Ca₁₅PoS₁₄ [P6₃/mmc]
functional: hybrid DFT (HSE06)
calculated band gap: 0.9 eV

ScCsTe₂O₈ [P3̄m1], on the lattice of ScCsSe2O8
functional: GAM
calculated band gap: 2.9 eV

BaWN₃ [P1]
functional: DFT (r2SCAN)
calculated band gap: 1.7 eV

Cs₂Cu₃FeF₁₂ [C2/m]
functional: hybrid DFT (HSE06)
calculated band gap: 0.0 eV

MnIn₂TeO₈ [Cmmm]
functional: hybrid DFT (HSE06)
calculated band gap: 2.5 eV

Sr₃Fe₂B₄C₄AsP [Aea2]
functional: DFT (r2SCAN)
calculated band gap: 0.0 eV

(Ga₀.₈₇₅As₀.₁₂₅)₂O₃ [C2/m], randomly mixed alloy
functional: hybrid DFT (HSE06)
calculated band gap: 2.8 eV

chalcopyrite copper gallium telluride, +1% uniaxial strain along [110], other dimensions held
functional: hybrid DFT (HSE06)
calculated band gap: 1.3 eV
experimental value: unstrained CuGaTe2 (chalcopyrite, I-42d): band gap 1.24 eV (direct)

ScFeRuSi₂ [I4̄m2]
functional: DFT (r2SCAN)
calculated band gap: 0.0 eV

Cd₂P₃Cl [C2/c]
functional: hybrid DFT (HSE06)
calculated band gap: 1.9 eV
experimental value: band gap 1.87 eV (powder)

RhPdPtSb [P4/nmm]
functional: hybrid DFT (HSE06)
calculated band gap: 0.0 eV

Rb₃NaMn₂Br₈ [P3̄m1]
functional: hybrid DFT (HSE06)
calculated band gap: 4.7 eV

Zn₂MoO₄(TeO₃) [P2₁], on the r2SCAN structure
functional: CAM-B3LYP
calculated band gap: 7.9 eV

silicon phosphide (SiP) [R3̄m], at 4.5 GPa
functional: revPBE0
calculated band gap: 0.9 eV
experimental value: SiP (Cmc21) at ambient pressure: band gap 1.71 eV

β-MoNi₄, +3% biaxial strain in the (001) plane, other dimensions held
functional: hybrid DFT (HSE06)
calculated band gap: 0.0 eV
experimental value: unstrained MoNi4 (I4/m): band gap 0 eV (metallic, no gap)

Mg₅Co₆Al [Immm]
functional: hybrid DFT (HSE06)
remark: doubtful: the cell isn't fully relaxed
calculated band gap: 0.0 eV

Ba₄AmIr₃O₁₂ [C2/m]
functional: hybrid DFT (HSE06)
calculated band gap: 0.1 eV

TiVO₄ [Cm]
functional: r2SCAN+U
calculated band gap: 0.9 eV

GdAgOSe [P4/nmm]
functional: hybrid DFT (HSE06)
calculated band gap: 2.1 eV

YAu₂O₄ [C2/c]
functional: hybrid DFT (HSE06)
calculated band gap: 1.9 eV

Ca2Ir2GaSi [P4mm]
functional: HSE12
calculated band gap: 0.0 eV

Rb₂PdF₅ [P4/mmm], -2.4% biaxial strain in the (100) plane
functional: DFT-PBEsol
calculated band gap: 0.0 eV

Hf4ZrN6 [Cmcm]
functional: hybrid DFT (HSE06)
calculated band gap: 0.0 eV

Sr₃GeN₃ [R3̄]
functional: G0W0 with spin-orbit coupling
calculated band gap: 0.9 eV